Calculated properties

GST124 in I-4m2, tetragonal, pressure: 1.5 GPa by mBJ → theoretical band gap E_g 0.00 eV
MnCuF4 in P2_1/c, monoclinic by r2SCAN+U → theoretical band gap E_g 1.11 eV
molybdenum diselenide, 2D form by GGA-PBE → theoretical band gap E_g 1.52 eV
AlB2-type lutetium diboride by r²SCAN → theoretical band gap E_g 0.00 eV
TiTl2F6 in P-3m1, trigonal by HSE → theoretical band gap E_g 5.12 eV
SnTiAl2O6 in P-3, trigonal by r2SCAN+rVV10 → theoretical band gap E_g 2.01 eV
bromine trifluoride in Cmc2_1, orthorhombic by r2SCAN+rVV10 → theoretical band gap E_g 2.75 eV
SnRaLi2S4 in I-42m, tetragonal by HSE → theoretical band gap E_g 3.66 eV
SnVSe2S2 in Pm, monoclinic, 1/1 superlattice by PBE+D3(BJ) → theoretical band gap E_g 0.00 eV
SnCaRb2Po4 in P2/m, monoclinic by HSE → theoretical band gap E_g 0.00 eV
PdF2-type magnesium fluoride by GGA-PBE → theoretical band gap E_g 6.74 eV [experimental value: MgF2 (P42/mnm): band gap 12.4 eV (reflectance)]
silver thioarsenate in Pmn2_1, orthorhombic by HSE06@PBE → theoretical band gap E_g 1.32 eV